DFT results

crystal  space group  system  experiment  functional  remark  result
HfZrPd  P4/nmm  -  -  r²SCAN  -  D_calc 10.61 g cm⁻³; energy relative to competing phases 0 meV/atom; E_coh 5.89 eV per atom; DOS(E_F) 0.60 per eV per atom
niobium gallium carbide MAX phase  P6₃/mmc  -  -  PET-MAD-S 1.6 (machine-learned potential)  -  mean atomic volume 14.5 Å³/atom
orthorhombic Li₃CrF₆  -  -  -  PBE0  -  largest site-resolved magnetic moment 2.41 Bohr magnetons; spontaneous magnetization 0.00 T; energy change from FM to the most stable non-FM ordering 0.0 meV per magnetic atom
MgZn₂O₃  Imm2  -  MgZn2O3 (alloy, P63mc): band gap = 3.99 eV (film, optical transmission)  QSGW with the vertex  -  quasiparticle band gap from QSGW including vertex corrections 4.80 eV; lowest direct QP bandgap (QSGW incl. vertex correction) 4.80 eV
BaUO₃ (barium uranate(IV))  Pnma  -  -  r²SCAN+rVV10  -  net magnetic moment μ 0.40 Bohr magnetons per atom
3R-Ta2CS2  R-3m  -  -  r²SCAN  -  D_calc 8.77 g cm⁻³; E_coh 6.95 eV per atom; DOS(E_F) 0.27 per eV per atom
ScGaOBr₂  Cmcm  -  -  r²SCAN+rVV10  -  net magnetic moment μ 0.00 Bohr magnetons per atom
MnO(OH) (manganese oxyhydroxide)  Pmn2₁  -  -  r²SCAN+rVV10  -  energy relative to competing phases -24 meV/atom
BaB₂Se₆  Cmce  -  -  r²SCAN  -  D_calc 4.55 g cm⁻³; energy relative to competing phases 4 meV/atom; E_coh 3.98 eV per atom
4H-SiC:Be ([Be] = 10^16.1 cm⁻³, growth temperature 2000 °C, anion share 1)  -  -  -  HSE06 defect energies in mass action  -  log₁₀ solid solubility (cm⁻³) 18.25
NaYS₂ (sodium yttrium sulfide)  R3̄m  -  -  r²SCAN  -  D_calc 3.23 g cm⁻³; energy relative to competing phases -163 meV/atom; E_coh 4.92 eV per atom
MnAgZn  Pnma  double counting: fixed, kelvin: 600  -  PBEsol+DMFT at 600 K with a fixed double counting, paramagnetic  -  DMFT-calculated electronic gap of the paramagnet 0.0 eV; largest persistent on-site moment along one axis in the paramagnetic DMFT solution 3.6 Bohr magnetons; largest equal-time local moment along one axis in DMFT 3.72 Bohr magnetons
LiMoF₆  P1̄  -  -  r²SCAN+U  -  spontaneous magnetization 0.11 T; energy change from FM to the most stable non-FM ordering 0.0 meV per magnetic atom
TlYS₂  R3̄m  on the lattice of KYS2  -  HSE06@PBE  -  theoretical bandgap energy 2.13 eV
KNb3S6  P21/m  -  -  r²SCAN  -  formation energy from the elements -1.37 eV per atom
NaYHg4O4  C2/m  -  -  r²SCAN  -  D_calc 9.20 g cm⁻³; energy relative to competing phases 12 meV/atom; E_coh 3.24 eV per atom
Mo₂FeB₂ (molybdenum iron boride)  P4/mbm  double counting: fixed, kelvin: 600  -  PBEsol+DMFT at 600 K with a fixed double counting, paramagnetic  -  DMFT-calculated electronic gap of the paramagnet 0.0 eV; largest persistent on-site moment along one axis in the paramagnetic DMFT solution 1.6 Bohr magnetons; largest equal-time local moment along one axis in DMFT 2.22 Bohr magnetons
ZrRuTe  F4̄3m  -  -  GGA-PBE  -  formation energy from the elements -0.69 eV per atom
YbCuGa₃  C2/m  -  -  r²SCAN  -  D_calc 8.33 g cm⁻³; energy relative to competing phases 7 meV/atom; E_coh 3.36 eV per atom; DOS(E_F) 0.49 per eV per atom
RuCuAl  I4mm  -  -  PET-OMat-S (machine-learned potential)  -  Voigt–Reuss–Hill shear modulus 51.55 GPa; modulus of elasticity (Hill average) 139.9 GPa; elastic stiffness constant C11 181.1 GPa; elastic stiffness constant C12 152.9 GPa; elastic stiffness constant C13 149.6 GPa; elastic stiffness constant C33 199.1 GPa
Li2NbBiO6  R-3  (11-20) surface, 10.4 Å film  -  HSE06@PBE  -  surface ionization energy 8.40 eV
TiZrN₂  P6̄m2  on the lattice of HfZrN2  -  GGA-PBEsol  doubtful  average band velocity magnitude at E_F 3.842 10⁵ m/s
Sr₂ZnN₂  I4/mmm  -  -  r²SCAN  -  D_calc 4.70 g cm⁻³; energy relative to competing phases -146 meV/atom; E_coh 3.65 eV per atom
Mn₂CrCl₆  Pnnm  -  -  r²SCAN  -  formation energy from the elements -1.52 eV per atom